PdNi₂O₄ in Cmmm, orthorhombic by DFT-HSE06 -> largest magnitude of the magnetisation integrated over one Ni-centred atomic sphere 1.70 Bohr magnetons
VK₂Br₄F₂ in I4/mmm, tetragonal by DFT-HSE06 -> largest magnitude of the magnetisation integrated over one V-centred atomic sphere 0.75 Bohr magnetons
Ta12O29(AsO4) in C2 by DFT-HSE06 -> largest magnitude of the magnetisation integrated over one O-centred atomic sphere 0.46 Bohr magnetons
Mn₆BaO₁₂ in C2/m, monoclinic by DFT-HSE06 -> largest magnitude of the magnetisation integrated over one Mn-centred atomic sphere 3.29 Bohr magnetons
Sr2Cu3O5 in Immm by DFT-HSE06 -> largest magnitude of the magnetisation integrated over one Cu-centred atomic sphere 0.70 Bohr magnetons
CrTl₂F₆ in P3̄m1, trigonal by DFT-HSE06 -> largest magnitude of the magnetisation integrated over one Cr-centred atomic sphere 1.66 Bohr magnetons
NiHgMgF₆ in P3̄1c, trigonal by DFT-HSE06 -> largest magnitude of the magnetisation integrated over one Ni-centred atomic sphere 1.76 Bohr magnetons
Ni3O4 in Fd-3m by DFT-HSE06 -> largest magnitude of the magnetisation integrated over one Ni-centred atomic sphere 1.94 Bohr magnetons, largest magnitude of the magnetisation integrated over one O-centred atomic sphere 0.20 Bohr magnetons
Cs2K2IrO6 in C2/m by DFT-HSE06 -> largest magnitude of the magnetisation integrated over one O-centred atomic sphere 0.30 Bohr magnetons, largest magnitude of the magnetisation integrated over one Ir-centred atomic sphere 0.28 Bohr magnetons
cesium iron pyrophosphate in P2₁/c, monoclinic by DFT-HSE06 -> largest magnitude of the magnetisation integrated over one Fe-centred atomic sphere 4.12 Bohr magnetons
Sn₂Fe₁₀NiBa₂O₂₂ in P3̄m1, trigonal by DFT-HSE06 -> largest magnitude of the magnetisation integrated over one Fe-centred atomic sphere 4.00 Bohr magnetons, largest magnitude of the magnetisation integrated over one Ni-centred atomic sphere 1.66 Bohr magnetons, largest magnitude of the magnetisation integrated over one O-centred atomic sphere 0.24 Bohr magnetons
C13H5Cl4N2S in P-1 by DFT-HSE06 -> largest magnitude of the magnetisation integrated over one N-centred atomic sphere 0.14 Bohr magnetons
CoAcF₆ in C2/m, monoclinic by DFT-HSE06 -> largest magnitude of the magnetisation integrated over one Co-centred atomic sphere 3.18 Bohr magnetons, largest magnitude of the magnetisation integrated over one F-centred atomic sphere 0.13 Bohr magnetons
Cr₅Ba₅O₁₄ in C2/m, monoclinic by DFT-HSE06 -> largest magnitude of the magnetisation integrated over one Cr-centred atomic sphere 2.38 Bohr magnetons; vs observed: Cr5Ba5O14 (5-layer polytype, P-3m1): ordered moment = 0.9 μB (for Cr, 5 K, neutron powder diffraction)
OsFeBaO₆ in P312, trigonal by DFT-HSE06 -> largest magnitude of the magnetisation integrated over one Fe-centred atomic sphere 4.00 Bohr magnetons, largest magnitude of the magnetisation integrated over one Os-centred atomic sphere 0.43 Bohr magnetons
NiZnFrF₆ in Imma, orthorhombic by DFT-HSE06 -> largest magnitude of the magnetisation integrated over one Ni-centred atomic sphere 0.86 Bohr magnetons